We ran r2SCAN+U+rVV10 and HSE06 on PdMn2O6 in C2/m, no. 12 and found that its highest polar longitudinal frequency is 700 cm-1.

When Cr3Mo2B2 in C2/m, no. 12 is calculated with r2SCAN meta-GGA, the nearest neighbours (B–B) is 1.83 Å, the nearest neighbours (Cr–B) is 2.16 Å and the nearest neighbours (Mo–B) is 2.30 Å.

When Cd4Te2SeS in I-42m, no. 121 is calculated with r2SCAN+rVV10, the hole mass (in the ab plane) is 0.51 m_e and the hole mass (along c) is 0.80 m_e.

We ran r2SCAN+U on CoO2 in Pbcn, no. 60 and found that its quadrupole coupling size (O) is 1.81 MHz and its highest NQR line (O) is 0.500 MHz.

We ran r2SCAN meta-GGA on NaIrF5 in C2/c and found that its energy above hull is 6 meV/atom, its cohesive energy is 3.89 eV/atom, its density is 5.01 g/cm³, its formation energy with spin-orbit coupling is -2.111 eV/atom and its cohesive energy with spin-orbit coupling is 3.81 eV/atom.

We ran r2SCAN+U on LiVPO4F in P-1, no. 2 and found that its rms displacement along one axis at 298 K (Li) is 0.139 Å, its rms displacement along one axis at 298 K (V) is 0.066 Å, its rms displacement along one axis at 298 K (P) is 0.066 Å, its rms displacement along one axis at 298 K (O) is 0.089 Å and its rms displacement along one axis at 298 K (F) is 0.089 Å.

When ZnCd4Te5 in R3m, no. 160 is calculated with r2SCAN+rVV10, the formation energy is -0.51 eV/atom.

When NH4AgWS4 in I-4, no. 82 is calculated with r2SCAN+rVV10, the calculated least direct gap is 2.13 eV and the calculated band gap with spin-orbit coupling is 1.81 eV.

We ran r2SCAN+rVV10 on Bi3InAu4Ba2 in P-4m2, no. 115 and found that its quadrupole coupling size (In) is 142 MHz and its highest NQR line (In) is 23.6 MHz.

When the (100) Al6GaAuLa2 surface in P4mm, no. 99 (top layer LaGaAl3, then LaAuAl3) is calculated with r2SCAN meta-GGA, the work function is 3.85 eV.

We ran DFT-LDA on MnPb2I6 in P-31m, no. 162 (remark: doubtful) and found that its hole mass (harmonic mean over directions) is 0.933 m_e.

When the (103) CdBaSbCl surface in P4/nmm, no. 129 is calculated with r2SCAN meta-GGA, the surface energy is 0.39 J/m2.

We ran HSE06 hybrid DFT on Ca2GaIrO6 in C2/m and found that its electronic permittivity is 5.65, its refractive index is 2.38, its birefringence is 0.054, its reflectance below the gap is 0.166 and its electronic polarisability is 16.3 Å³ per formula unit.

When Nb13Ta3 in Amm2, no. 38 is calculated with r2SCAN meta-GGA, the volume is 18.0 Å³/atom.

We ran r2SCAN meta-GGA on Al2YGe2 in P-3m1, no. 164 and found that its lattice constant a is 4.239 Å, its lattice constant c is 6.649 Å, its density is 4.624 g/cm³ and its mean distance to the nearest neighbour is 2.623 Å. In experiments on Al2YGe2 (P-3m1), a = 4.205, c = 6.699 Å (diffraction).

We ran r2SCAN meta-GGA on Zn4RhNiLa2 in Amm2, no. 38 and found that its field gradient Vzz (Ni) is 8.51 ×10²¹ V/m², its field gradient's asymmetry (Ni) is 0.20, its quadrupole coupling size (Ni) is 33.3 MHz, its highest NQR line (Ni) is 16.8 MHz, its field gradient Vzz (Rh) is 16.2 ×10²¹ V/m² and its field gradient's asymmetry (Rh) is 0.57.